formula & symmetry & case & theory & result & measured \\
\hline
Mg$_3$Ag$_2$Zn$_7$ & R$\bar{3}$m & - & DFT-r2SCAN & absorption of a small sphere in water (400 to 700 nm) 8.9 μm²/μm³; absorption of a small sphere in water (700 to 1350 nm) 2.2 μm²/μm³ & - \\
Cs2NaScP2 & Ibam & - & r2SCAN+rVV10 & mean Bader charge (Cs) 0.69 e; mean Bader charge (Na) 0.80 e; mean Bader charge (Sc) 1.66 e; mean Bader charge (P) -1.92 e & - \\
Ba$_{12}$SrAg$_6$ & Im$\bar{3}$ & - & DFT-r2SCAN & volume 48.3 Å³/atom & - \\
CsKI$_2$O$_6$ & Pm & +0.75% (001) biaxial strain & MACE-MPA-0+D3(BJ) (machine-learned potential) & energy relative to the unstrained cell 0.401 meV/atom; mean in-plane stress, positive in tension 0.435 GPa & - \\
SiPN$_3$ & Cc & - & DFT-r2SCAN & switching barrier upper bound 411 meV/atom; ideal switching field upper bound 102 MV/cm; non-polar reference's energy above the crystal 411 meV/atom & - \\
Ra3CaAm2O9 & P-3m1 & - & DFT-HSE06 & calculated least direct gap 3.00 eV & - \\
KTl$_2$CaCl$_5$ & Cmc2$_1$ & - & r2SCAN+rVV10 & band centre from the valence band top (filled shells, Cl 3p) -1.81 eV & - \\
RbC8 & Fddd & - & HSE06 + spin-orbit coupling & undoped conductivity over relaxation time (c, 300 K) 28 ×10¹⁸ per Ω m s; undoped conductivity over relaxation time (c, 600 K) 27 ×10¹⁸ per Ω m s; undoped conductivity over relaxation time (c, 900 K) 27 ×10¹⁸ per Ω m s & - \\
TiZn$_2$ Laves phase(10$\bar{1}$0) & - & terminated by half a plane of Zn over 2 Zn and Ti$_2$Zn & DFT-r2SCAN & outer atoms move out from slab middle (Zn) -0.28 Å & - \\
Pd$_2$Pt$_4$Au & C2/m & - & DFT-r2SCAN & field gradient Vzz (Pd) 1.23 ×10²¹ V/m²; quadrupole coupling size (Pd) 19.6 MHz; highest NQR line (Pd) 5.84 MHz & - \\
HfCoRu$_2$B & P4/mmm & - & DFT-r2SCAN & states at the Fermi level per eV per atom of its element (Hf 5d) 0.076; states at the Fermi level per eV per atom of its element (Co 3d) 0.55; states at the Fermi level per eV per atom of its element (Ru 4d) 0.63; states at the Fermi level per eV per atom of its element (B 2p) 0.036 & - \\
YZnAsO & P4/nmm & - & HSE06+D3 & net moment 0.00 μB/atom & - \\
CuCo$_5$O$_8$ & R$\bar{3}$m & - & r2SCAN+U & mean Bader charge (Cu) 1.42 e; mean Bader charge (Co) 1.46 e; mean Bader charge (O) -1.09 e & - \\
K$_4$Nb$_{12}$O$_{19}$ & I4/mmm & - & DFT-r2SCAN & density 5.54 g/cm³; energy above competing phases 24 meV/atom; cohesive energy 6.30 eV/atom; states at Fermi level 0.26 per eV per atom & - \\
Pb$_2$EuAl$_3$O$_8$ & Pn$\bar{3}$m & - & DFT-r2SCAN & energy above hull 16 meV/atom; cohesive energy 5.65 eV/atom; density 6.02 g/cm³; formation energy with spin-orbit coupling -2.664 eV/atom & - \\
Cr$_2$O$_3$ & R$\bar{3}$c & temperature: 300 K & r2SCAN+U & lattice thermal conductivity (a) 52 W/(m K); lattice thermal conductivity (b) 52 W/(m K); lattice thermal conductivity (c) 64 W/(m K) & thermal conductivity 16 W/(m K) (300 K), thermal conductivity 0.04 W/(cm K), or 4 W/(m K) (solid near its melting point) \\